Calculated properties

C10H10Na2O8S2 [P21/c] by r2SCAN+rVV10 -> shear modulus 9.4 GPa, Young's modulus 22.5 GPa, Poisson ratio 0.20, density 1.87 g/cm³, hydrostatic bulk modulus 9.5 GPa, universal anisotropy index 3.1
digallium pentatelluride [Cmc21] by r2SCAN+rVV10 -> elastic constant (C44) 11.4 GPa, elastic constant (C55) 7.0 GPa, elastic constant (C66) 17.9 GPa
AgAsO3 [P-1] by HSE06 -> computed least direct gap 2.14 eV
AlMo2TiC2 [P63/mmc] by r2SCAN -> superconducting temperature at other mu star (0.10) 5.2 K, superconducting temperature at other mu star (0.16) 2.1 K
CrMgN2 [P63/mmc] by r2SCAN shifted to the HSE06 gap -> refractive index at long wavelengths 3.61, electronic permittivity 13.0, refractive index at 589 nm 4.45, birefringence at long wavelengths 1.130, birefringence at 589 nm 2.035, onset of direct absorption at 1 per μm 1.71 eV
TiFeBa2O6 [Fm-3m] by HSE06 -> sizes of the largest moments within atomic spheres (Fe) 4.06 μB
WSn3O6 [R-3] by r2SCAN -> energy of formation -1.65 eV per atom
NiHf2C [Cmcm], (0 0 1) face, 8.4 Å thick film by PBEsol -> work function 3.72 eV
antifluorite Na2Se [Fm-3m] by PBEsol -> shear modulus (Hill average) 15.15 GPa, Young's modulus (Hill average) 37.83 GPa, elastic constant C11 45.58 GPa, elastic constant C12 14.81 GPa, elastic constant C44 15.00 GPa, highest zone-centre vibration of the computed cell 224.6 cm⁻¹
SrAg2In2 [I4/mmm] by r2SCAN -> plasma frequency 5.10 eV, rms Fermi velocity 7.84 ×10⁵ m/s, resistivity times mean free path 16.1 ×10⁻¹⁶ Ω m², lowest plasma frequency 4.92 eV, highest plasma frequency 5.46 eV, resistivity times mean free path along best axis 16.0 ×10⁻¹⁶ Ω m²
SnRhCu2 [P4/mmm] by r2SCAN -> interband ε2 (0.5 eV) 23, interband ε2 (0.75 eV) 29, interband ε2 (1 eV) 26, interband ε2 (1.25 eV) 18, interband ε2 (1.5 eV) 15, interband ε2 (2 eV) 13
ZnBaB2O5 [C2] by HSE06 -> computed least direct gap 5.93 eV
Zn9Ir2La3 [Immm] by r2SCAN -> unscreened plasma energy of free electrons 3.04 eV, least unscreened plasma energy over polarisations 2.61 eV, lowest plasmon 13.18 eV, plasmonic quality −ε1/ε2 at 633 nm 0.26, sunlight absorbed by an opaque piece 38 %, daylight through a 10 nm film 27 %
YKGeS4 [P21] by r2SCAN+rVV10 -> bulk over shear modulus 1.68, longitudinal sound speed 4.11 km/s, transverse sound speed 2.37 km/s, mean sound speed 2.63 km/s, Debye temperature 268 K, minimum lattice thermal conductivity 0.58 W/(m K)
HgSbAs [R3m] by r2SCAN+rVV10 -> energy of formation 0.07 eV per atom
platinum(II) sulfate [Ibam] by r2SCAN+rVV10 -> elastic constant (C44) 10.6 GPa, elastic constant (C55) 103 GPa, elastic constant (C66) 9.9 GPa
HfBi3K3Se8 [R-3m], evaluated at temperature T = 300 K by r2SCAN+rVV10 -> lattice thermal conductivity within one 100 nm grain (a) 1.3 W/(m K), lattice thermal conductivity within one 100 nm grain (b) 1.3 W/(m K), lattice thermal conductivity within one 100 nm grain (c) 0.75 W/(m K)
SnSe2 [I-42d], -4.5% uniaxial strain along [110] by PET-OMat-S (machine-learned potential) -> volume 33.4 Å³ per atom [measured: unstrained SnSe2 (P-3m1): volume = 25.73 Å³/atom (diffraction)]
Ag2Mg9Ac [I41/amd] by r2SCAN -> net moment 0.00 μB per atom
Rh4MoTi5 [P4/mmm] by r2SCAN -> wavelength (dip in reflectance) 450 nm, reflectance (dip in reflectance) 47 %
Mn4CsCl9 [I41/a] by r2SCAN+U+rVV10 -> distance to the next valence band of its spin 0.00 eV
Ba2CoTeO6 [Fm-3m], at 600 K by r2SCAN+U -> lattice thermal conductivity 2.9 W/(m K), isotopically pure lattice thermal conductivity 2.9 W/(m K), lattice thermal conductivity in 100 nm grains 2.5 W/(m K), lattice thermal diffusivity 1.0 mm²/s, isochoric heat capacity 2.89 MJ/(m³ K), heat capacity weighted anharmonic linewidth percent of frequency 4.0
orthorhombic MnCu2GeS4 by r2SCAN -> computed widest gap near the Fermi level 0.775 eV, computed gap between filled and empty levels 0.775 eV [measured: band gap = 2.21 eV (orthorhombic wurtz-stannite, powder, diffuse reflectance UV-vis-NIR)]
Cr9Ti3Si4 [Pm] by r2SCAN -> nearest neighbours (Cr–Cr) 2.26 Å, nearest neighbours (Ti–Cr) 2.26 Å, nearest neighbours (Cr–Si) 2.52 Å